{"formula": "sylvite (potassium chloride)", "measured": "Poisson's ratio 0.27 (sylvite, isotropic polycrystal average), longitudinal speed of sound 3.926 km/s (295 K, Voigt-Reuss-Hill average of measured elastic constants), transverse speed of sound 2.178 km/s (NaCl structure, polycrystal, derived from elastic constants and density, VRH average), Debye temperature 233 K (calorimetric, near 0 K, from T^3 law)", "xc": "GGA-PBEsol", "Poisson's ratio (Hill)": 0.275, "v_L (polycrystal) [km s⁻¹]": 3.989, "aggregate shear-wave velocity V_S [km s⁻¹]": 2.224, "elastic Debye temperature θ_D [K]": 236.9}
{"formula": "NaCl-type strontium selenide", "xc": "LDA", "Poisson's ratio (Hill)": 0.240, "v_L (polycrystal) [km s⁻¹]": 4.372, "aggregate shear-wave velocity V_S [km s⁻¹]": 2.557, "elastic Debye temperature θ_D [K]": 275.7}